DFT results

## SrHfSi3O9 in P-6c2, #188, hydrogen interstitial
hybrid DFT (HSE06) results
transition level above valence band (+1/-1): 4.32 eV
transition level below conduction band (+1/-1): 2.23 eV

## LaAu4Zn2Al in R-3m, #166
DFT (r2SCAN) results
resistivity times mean free path along worst axis: 26.7 ×10⁻¹⁶ Ω m²

## BiSeBr(101) surface in Pnma, #62, Br-terminated, with Br and Bi beneath
r2SCAN+rVV10 results
surface energy: 0.2 J/m²

## Rb5Zr2F13 in C2/m, #12
r2SCAN + spin-orbit coupling results
valence spin splitting: 0.00 meV
valence spin splitting coefficient α: 0.00 eV Å
conduction spin splitting: 0.00 meV
conduction spin splitting coefficient α: 0.00 eV Å

## Fr2PbBr2Cl2 in I4/mmm, #139
r2SCAN shifted to the HSE06 gap + spin-orbit coupling results
refractive index at long wavelengths: 1.89
electronic permittivity: 3.57
refractive index at 589 nm: 2.03
birefringence at long wavelengths: 0.015
birefringence at 589 nm: 0.057
onset of direct absorption at 1 per μm: 2.33 eV

## perovskite KMgF3 in Pm-3m, Sc on Mg's site, in the growth that favours it most
r2SCAN with HSE06 band edges results
formation energy with Fermi level in mid gap: -1.86 eV

## Ba3Mg4La in P4/mmm, #123
PET-OMat-S (machine-learned potential) results
lowest optical phonon at the zone centre (negative if imaginary): 39.46 cm⁻¹

## Au(111)/single-layer BiOBr junction
r2SCAN+rVV10 with HSE06 band edges results
remark: this method failed a lab check: a barrier's change between two contacts, against spectra
hole barrier: 3.16 eV

## Ba6PTe2Br3 in C2/m, #12
r2SCAN+rVV10 results
volume: 38 Å³ per atom

## CoAgCu6 in Pmm2, #25
PBEsol+DMFT results
largest lasting moment of a d shell in the paramagnet: 1.071 μB
largest instantaneous moment of a d shell: 1.632 μB
mass enhancement of the quasiparticles: 2.287

## Mg2Cd2Hg2Te3S3 in C2, #5
DFT (PBEsol) results
mean distance from S to its 4 nearest neighbours: 2.531 Å
mean distance from Te to its 4 nearest neighbours: 2.787 Å

## CsDyZnTe3 in Cmcm, #63
HSE06+D3 results
lattice constant a: 4.314 Å
lattice constant b: 16.300 Å
lattice constant c: 11.441 Å
experimental value: a = 4.384, b = 16.709, c = 11.619 Å (153 K, diffraction, on the paper's own axes)

## B-Ta2O5, +0.5% biaxial strain in the (001) plane
GW (G₀W₀@r2SCAN) results
theoretical smallest direct gap: 4.861 eV
experimental value: unstrained Ta2O5 (Amm2): band gap = 4.0 eV (powder, diffuse reflectance)

## TmPt2Si2(001) surface in I4/mmm, #139, terminated by half a plane of Tm, with Si beneath
DFT (r2SCAN) results
work function: 3.2 eV

## Ti(10-10)/single-layer PdS2 junction
r2SCAN+rVV10 with HSE06 band edges results
remark: the sheet didn't stay whole; this method failed a lab check: a barrier's change between two contacts, against spectra
electron barrier: 1.448 eV
hole barrier: 0.789 eV

## CaBi6V4O20 in P-1, #2, valence-band holes
HSE06 + spin-orbit coupling results
Seebeck coefficient at 900 K (doping 1e+18 per cm³): 740 μV/K
Seebeck coefficient at 900 K (doping 1e+19 per cm³): 542 μV/K
Seebeck coefficient at 900 K (doping 1e+20 per cm³): 343 μV/K
Seebeck coefficient at 900 K (doping 1e+21 per cm³): 141 μV/K

## CsCuO in I4/mmm, #139, temperature: 300
Boltzmann equation in PET-MAD, on a structure that the potential relaxed and DFT didn't results
share of the lattice thermal conductivity that is tunnelling between modes at 300 K by the Boltzmann equation in a learned potential: 11.00 %
share of the heat-carrying phonons' scattering that is by four-phonon collisions at 300 K by the Boltzmann equation in a learned potential: 9.0 %
free path beyond which half of the heat is carried at 300 K by the Boltzmann equation in a learned potential: 15.3 nm
lattice thermal conductivity along a at 300 K by the Boltzmann equation in a learned potential: 1.17 W/(m K)
lattice thermal conductivity along b at 300 K by the Boltzmann equation in a learned potential: 1.17 W/(m K)
lattice thermal conductivity along c at 300 K by the Boltzmann equation in a learned potential: 1.45 W/(m K)

## Au4CuSi in P4/mmm
DFT (r2SCAN) results
formation energy: 0.1 eV per atom

## CuInS2 in Pna21, #33, valence-band holes
HSE06 + spin-orbit coupling results
Seebeck coefficient at 600 K (doping 1e+18 per cm³): 670 μV/K
Seebeck coefficient at 600 K (doping 1e+19 per cm³): 473 μV/K
Seebeck coefficient at 600 K (doping 1e+20 per cm³): 280 μV/K
Seebeck coefficient at 600 K (doping 1e+21 per cm³): 117 μV/K

## Ag2AuV3S6 in P-62m
DFT (r2SCAN) results
elastic constant (C11): 121 GPa
elastic constant (C12): 9.8 GPa
elastic constant (C13): 48.0 GPa
elastic constant (C33): 342 GPa
elastic constant (C44): 18.2 GPa

## Mg5Rh4Ga2(001) surface in P-1, #2, 7.5 Å film
v2-sregTM results
density of states within about 0.2 eV of the Fermi level: 0.435 states/eV per atom

## Sc2MgC in P63/mmc, #194
DFT (r2SCAN) results
nearest neighbours (Sc–C): 2.27 Å
nearest neighbours (Mg–Mg): 3.32 Å

## MgPtTe in F-43m, #216
DFT (r2SCAN) results
reflectance (450 nm): 37 %
reflectance (550 nm): 35 %
reflectance (633 nm): 35 %
reflectance (650 nm): 35 %

## amorphous HfO2/Pt3W interface
r2SCAN with HSE06 band edges results
remark: a learned potential made the glass; doubtful
hole barrier: 3.26 eV